DFT results

| crystal | symmetry | functional | result | expt. |
|---|---|---|---|---|
| AuMnTe2 | No. 166 | r2SCAN+rVV10 | largest spin moment within a sphere 4.06 μB | - |
| As2CoFeLa | No. 119 | r2SCAN | largest spin moment within a sphere 2.46 μB | - |
| HfTiCu4 | Cmmm | r2SCAN | largest spin moment within a sphere 0.68 μB | - |
| LaScMnGe2 | I-4m2 | r2SCAN | largest spin moment within a sphere 3.99 μB | - |
| Co2SnTi2 | No. 65 | r2SCAN | largest spin moment within a sphere 0.91 μB | - |
| Co4Ir4Ni | No. 139 | r2SCAN | largest spin moment within a sphere 1.95 μB; best other order less best altermagnet -124 meV per magnetic atom | - |
| Ce3LiS6 | No. 36 | r2SCAN | largest spin moment within a sphere 0.56 μB; mean spin splitting in the top 1 eV of filled states 0.003 eV; mean spin splitting in the bottom 1 eV of empty states 0.003 eV; best other order less best altermagnet -0.1 meV per magnetic atom | - |
| CoNbO6Ra2 | No. 139 | r2SCAN+U | largest spin moment within a sphere 2.93 μB | - |
| C3Mn4Sc2Zn3 | No. 15 | r2SCAN | largest spin moment within a sphere 2.04 μB; best other order less best altermagnet -37 meV per magnetic atom | - |
| CuF6Ti | No. 139 | r2SCAN+U | largest spin moment within a sphere 0.84 μB | - |
| CrLa3O12Ti3 | No. 1 | r2SCAN+U | largest spin moment within a sphere 2.35 μB | - |
| triclinic FeVO4 | P-1 | r2SCAN+U | largest spin moment within a sphere 3.99 μB | ordered moment = 4.51 μB (for Fe, the largest of three sites, along the ellipse's major axis, at 2 K, by neutron diffraction) |